Compound	Symmetry	System	Method	Remark	Result	observed
ordered Rb0.5Li0.5HoO2	Cmcm, orthorhombic	-	r2SCAN meta-GGA	-	atomic volume 14.3 A^3/atom	-
BaP2Pt2	P4/nmm, tetragonal	-	r2SCAN meta-GGA	-	shortest Pt–P distance 2.38 Å; shortest Ba–P distance 3.38 Å	-
K4U3MoO12	I4/mmm	-	r2SCAN+U	-	total magnetic moment per atom 0.20 μB per atom	-
gold(111)/Sr-terminated strontium zirconate (010)	-	-	r2SCAN+rVV10 with HSE06 band edges	-	φ_Bn 3.19 eV	-
Cu3PSe4	Pmn21, orthorhombic	-	HSE06 hybrid DFT	-	calculated bandgap 1.07 eV	band gap 1.4 eV (powder, 295 K, diffuse reflectance)
wurtzite AlN	P63mc	B on Al's site next to a vacancy of Al	HSE06 hybrid DFT	B_Al–v_Al can rearrange into a lower defect; shallow levels aren't counted	lowest charge at which the defect is stable -3 e	-
CoPd5Si3	Amm2	double counting: fixed, bands: pbesol, kelvin: 600	PBEsol+DMFT at 600 K with a fixed double counting, paramagnetic	-	PM-state E_gap (DMFT) 0.0 eV; DMFT mass enhancement 1.80; γ per formula unit (DMFT) 26.8 mJ/(mol K²); largest long-time local moment (z component, paramagnetic DMFT) 0.64 μB; largest DMFT instantaneous on-site magnetic moment (z component) 1.47 μB	-
alpha-O4TeV	P21/c, monoclinic	-	r2SCAN+U+rVV10	-	exfoliation energy normalised by in-plane area 58.7 meV Å⁻²	-
AsAuF6	F-43m, cubic	-	r2SCAN meta-GGA	-	formation energy -1.79 eV atom⁻¹	-
rock-salt ScSe	-	Sc-site Zr (Zr_Sc), sublattice concentration 1/16	r2SCAN meta-GGA	-	lattice parameter a 5.462 Å; mean distance between the dopant and its 6 nearest neighbours 2.762 Å; relative change in mean atomic volume 0.046 %	-
BCrNO	Pmc21, orthorhombic	-	r2SCAN meta-GGA	-	electron effective mass m* 3.50 m0	-
Cl2Cs2F4W	C2/m, monoclinic	-	r2SCAN+U+rVV10	-	total magnetic moment per atom 0.00 μB per atom	-
Ge3NdV	P63/mmc, hexagonal	-	r2SCAN meta-GGA	4f moments left out	total magnetic moment per atom 0.00 μB per atom	-
Li2RaSiSe4	I-42m	-	HSE06 hybrid DFT	-	electron effective mass m* 0.40 m0	-
Ga2MnS4	I-4, tetragonal	-	r2SCAN meta-GGA	-	total magnetic moment per atom 0.00 μB per atom	-
KO2Zn2	I4/mmm, tetragonal	-	r2SCAN meta-GGA	-	atomic volume 16.1 A^3/atom	-
Ag8Pd3(001) surface	C2/m, monoclinic	thickness t = 9.8 Å	WC	doubtful: it includes the strain energy of another functional's geometry	surface energy σ 1.50 J/m^2	-
CrNpO6Sr	P-31c, trigonal	-	r2SCAN meta-GGA	-	valence band effective density of states N_v at 300 K 5.2e+19 per cm³; splitting between the top valence band and the next same-spin band 0.03 eV; energy spacing ΔE between the α- and β-spin valence-band tops 1.07 eV	-
Sr4GeTe5	I4/mmm	on the lattice of Sr4SnTe5	r2SCAN meta-GGA	-	lowest Γ-point phonon frequency excluding acoustic modes (imaginary reported as negative) -139.7 cm-1; mean high-frequency relative permittivity 9.390; n_avg (long-wavelength limit, mean over directions) 3.064	-
Au2Mg8Ni	C2/m, monoclinic	-	r2SCAN meta-GGA	-	partial DOS of Ni 3d states at E_F per eV and Ni atom 0.49; partial DOS of Au 5d states at E_F per eV and Au atom 0.032	-
CuIr8Y3	R3m, rhombohedral	-	r2SCAN meta-GGA	-	electric field gradient (EFG) V_zz at copper nuclei -0.24 ×10²¹ V/m²; EFG asymmetry parameter η at the Cu site 0.00; unsigned quadrupole coupling constant (QCC) of Cu 1.25 MHz; position of the highest-frequency peak in the copper NQR spectrum 0.627 MHz	-
HNi2	P-3m1, trigonal	-	r2SCAN+SOC	-	orbital contribution to the Ni magnetic moment with spins oriented along the c axis 0.038 μB; nickel orbital moment m_orb for S ∥ a 0.035 μB	-
Fe6Ta7	R-3m, rhombohedral	-	r2SCAN meta-GGA	-	average on-site harmonic force constant for tantalum 197 N/m; average on-site harmonic force constant for iron 184 N/m	-
Hf2ZrN4	Cmcm	-	HSE06+SOC	-	intrinsic carrier concentration at 600 K 7e+16 per cm³; intrinsic carrier concentration at 900 K 1.3e+18 per cm³	-
Cr2F8Mo	C2/m, monoclinic	-	r2SCAN+U	-	atomic volume 12.7 A^3/atom	-
Hf3Sb2	R-3m, rhombohedral	-	r2SCAN meta-GGA	-	density of states within about 0.2 eV of the Fermi energy 0.712 states/eV per atom	-
Pt2Si	I4/mmm, tetragonal	under biaxial strain of +2.4% in the (100) plane	DFT (PBEsol)	-	density of states within about 0.2 eV of the Fermi energy 0.249 states/eV per atom; mean magnitude of the group velocity on the Fermi surface 10.84 10⁵ m/s; strain energy 12.14 meV atom⁻¹; mean biaxial stress (tension positive) 4.766 GPa	-
Al2Cu5Fe	P4/mmm, tetragonal	-	r2SCAN meta-GGA	-	bulk modulus K 147 GPa	-
Fr6Br3Cl2	C2/m	-	r2SCAN+rVV10	-	shortest Fr–Cl distance 3.56 Å; shortest Fr–Br distance 3.65 Å	-
Ga7IrSr2	P-4m2, tetragonal	-	r2SCAN meta-GGA	-	worst-axis resistivity scaling figure of merit ρ_0 × λ 25.4 ×10⁻¹⁶ Ω m²	-
ordered Ba0.5Sr0.5CuSeF	P4mm, tetragonal	-	r2SCAN meta-GGA	-	valence-band separation E_v1 − E_v2 0.00 eV	-
Cs2H7Mg2Na	I4/mmm, tetragonal	-	HSE06 hybrid DFT	-	calculated bandgap 4.04 eV	-